Computed values

Formula	Symmetry	Method	Remark	Result	expt.
GdGaCl	P-3m1	r²SCAN+rVV10	-	site magnetic moment (max.) 7.06 μB; Js 0.00 T; spin polarization ratio at the Fermi energy (absolute value) 0.0 %; magnetic energy difference ΔE = E_other − EFM (lowest-energy other order) -16 meV per magnetic atom	-
RbMn4AsSe3	Cmcm, orthorhombic	r²SCAN+rVV10	-	site magnetic moment (max.) 4.00 μB; Js 0.00 T; magnetic energy difference ΔE = E_other − EFM (lowest-energy other order) -446 meV per magnetic atom	-
KNi2F8 (potassium nickel fluoride)	P-1, triclinic	r²SCAN+rVV10	-	site magnetic moment (max.) 1.98 μB; Js 0.24 T	-
Bi2ScU3Te3 (bismuth scandium uranium telluride)	P6_3/mcm, hexagonal	r²SCAN+rVV10	-	site magnetic moment (max.) 2.85 μB; Js 0.44 T; spin polarization ratio at the Fermi energy (absolute value) 80 %; magnetic energy difference ΔE = E_other − EFM (lowest-energy other order) 8 meV per magnetic atom	-
Mn2FeSb2	P3m1	r²SCAN	-	site magnetic moment (max.) 3.94 μB; Js 0.00 T; spin polarization ratio at the Fermi energy (absolute value) 0.0 %; magnetic energy difference ΔE = E_other − EFM (lowest-energy other order) -30 meV per magnetic atom	-
FeGaO2(OH)2	Pm, monoclinic	r²SCAN+rVV10	-	site magnetic moment (max.) 3.83 μB; Js 0.00 T; magnetic energy difference ΔE = E_other − EFM (lowest-energy other order) -56.8 meV per magnetic atom	-
KTcO(PO4)	C2/c, monoclinic	r²SCAN	-	site magnetic moment (max.) 1.61 μB; Js 0.35 T	-
MnTaTe4 (manganese tantalum telluride)	P-3m1, trigonal	r²SCAN+rVV10	the magnetic order is undecided	site magnetic moment (max.) 3.56 μB; Js 0.24 T; spin polarization ratio at the Fermi energy (absolute value) 28 %; magnetic energy difference ΔE = E_other − EFM (lowest-energy other order) 2 meV per magnetic atom	-
La2Ce2Al3O10	I4/mmm	PBE	-	site magnetic moment (max.) 0.87 μB; Js 0.13 T; spin polarization ratio at the Fermi energy (absolute value) 88 %; magnetic energy difference ΔE = E_other − EFM (lowest-energy other order) 0.0 meV per magnetic atom	-
Cs2NiF5 (cesium nickel fluoride)	P4/mmm, tetragonal	r²SCAN	-	site magnetic moment (max.) 0.81 μB; Js 0.00 T; magnetic energy difference ΔE = E_other − EFM (lowest-energy other order) -101 meV per magnetic atom	-
LiFeCl4 (lithium iron chloride)	Pmn2_1, orthorhombic	PBE	-	site magnetic moment (max.) 3.64 μB; Js 0.00 T; magnetic energy difference ΔE = E_other − EFM (lowest-energy other order) -3 meV per magnetic atom	-
Mn2O2(SO4)	P-42m, tetragonal	PBE	-	site magnetic moment (max.) 3.04 μB; Js 0.00 T; magnetic energy difference ΔE = E_other − EFM (lowest-energy other order) -167 meV per magnetic atom	-
RbVSe2 (rubidium vanadium selenide)	P-1, triclinic	r²SCAN+rVV10	-	site magnetic moment (max.) 1.47 μB; Js 0.00 T; magnetic energy difference ΔE = E_other − EFM (lowest-energy other order) -30 meV per magnetic atom	-
SrMg2MnH8	P-3m1	r²SCAN	-	site magnetic moment (max.) 0.75 μB; Js 0.00 T; magnetic energy difference ΔE = E_other − EFM (lowest-energy other order) -2 meV per magnetic atom	-
ScFeSi (scandium iron silicide)	Pnma, orthorhombic	r²SCAN	-	site magnetic moment (max.) 2.52 μB; Js 0.00 T; spin polarization ratio at the Fermi energy (absolute value) 0.0 %; magnetic energy difference ΔE = E_other − EFM (lowest-energy other order) -34 meV per magnetic atom	-
TlWCl6	I-4m2	r²SCAN	-	site magnetic moment (max.) 0.57 μB; Js 0.00 T	-
NaFe2O3F	Cm, monoclinic	r²SCAN	-	site magnetic moment (max.) 3.75 μB; Js 0.00 T; magnetic energy difference ΔE = E_other − EFM (lowest-energy other order) -212 meV per magnetic atom	-
ThMn2CoGe	I4mm	r²SCAN	-	site magnetic moment (max.) 3.48 μB; Js 0.00 T; spin polarization ratio at the Fermi energy (absolute value) 0.0 %; magnetic energy difference ΔE = E_other − EFM (lowest-energy other order) -42 meV per magnetic atom	-
orthorhombic chromium arsenide	-	PBE	-	site magnetic moment (max.) 2.14 μB; Js 0.00 T; spin polarization ratio at the Fermi energy (absolute value) 0.0 %; magnetic energy difference ΔE = E_other − EFM (lowest-energy other order) -50 meV per magnetic atom	ordered moment = 1.7 μB (MnP type, for Cr); CrAs (zincblende, F-43m): saturation magnetisation = 0.704 T
Fe3Co4B	Cmcm	PBE	-	site magnetic moment (max.) 2.62 μB; Js 1.85 T; spin polarization ratio at the Fermi energy (absolute value) 49 %; magnetic energy difference ΔE = E_other − EFM (lowest-energy other order) 86 meV per magnetic atom	-
La2Co2As (lanthanum cobalt arsenide)	R-3m, rhombohedral	PBE	-	site magnetic moment (max.) 1.28 μB; Js 0.00 T; spin polarization ratio at the Fermi energy (absolute value) 0.0 %; magnetic energy difference ΔE = E_other − EFM (lowest-energy other order) -5 meV per magnetic atom	-
iron(II) oxide	P4_2/mmc, tetragonal	r²SCAN+U	-	site magnetic moment (max.) 3.40 μB; Js 0.00 T; magnetic energy difference ΔE = E_other − EFM (lowest-energy other order) -75 meV per magnetic atom	FeO (Fm-3m): ordered moment = 4.03 μB (for Fe, for the composition Fe₀.₉₉O, at 8 K, by neutron diffraction, on a powder)
CrHfF6 (chromium hafnium fluoride)	P-1, triclinic	r²SCAN+U	the magnetic order is undecided	site magnetic moment (max.) 3.17 μB; Js 0.00 T; magnetic energy difference ΔE = E_other − EFM (lowest-energy other order) 0.0 meV per magnetic atom	-
EuNiP	P63/mmc	r²SCAN	-	site magnetic moment (max.) 6.67 μB; Js 1.39 T; spin polarization ratio at the Fermi energy (absolute value) 79 %; magnetic energy difference ΔE = E_other − EFM (lowest-energy other order) 12 meV per magnetic atom	-